crystal, symmetry, case, method, atomic volume [Å^3/atom], measured
tetragonal Y2OsAgC, P4/mmm, -, HSE06, 19, -
orthorhombic Ti3Al (trititanium aluminide), Fmmm, -, LDA, 16, "Ti3Al (P63/mmc): volume 16.72 Å³/atom (300 K, diffraction)"
tetragonal Ca7Sb3O2, I4/mmm, -, HSE06, 24, -
tungstenite (tungsten disulphide), P63/mmc, -, r2SCAN+D4, 18, volume 17.68 Å³/atom (diffraction)
La6GaAl2, Immm, -, r²SCAN, 32, -
monoclinic CrPb, P21, -, r²SCAN, 23, -
tetragonal In3P2As, I-4m2, -, PBEsol, 26, -
AgPbAsTe3, P21/m, -, r2SCAN+rVV10, 29, -
hexagonal Y3PdPtAgIn3, P-6, -, r²SCAN, 22, -
monoclinic La2Ru2Ir2AsP3, C2, -, r2SCAN+SOC, 18, -
monoclinic CuCoMnSe3, P21/m, -, r2SCAN+rVV10, 20, -
K4CoMo4O15, P-1, -, r2SCAN+U, 16, "K4CoMo4O15 (P-3): volume 15.53 Å³/atom (298 K, diffraction)"
trigonal BeCdHgSe3, P3m1, -, LDA, 24, -
tetragonal Ce2BiON, I-4m2, -, r²SCAN, 21, -
hexagonal diamond Si, P63/mmc, -0.5% uniaxial strain along [0001], r²SCAN, 20, "unstrained Si (Fd-3m): volume 20.02 Å³/atom (298 K, diffraction)"
orthorhombic Na3La2(BO3)3, Amm2, -, r²SCAN, 12, -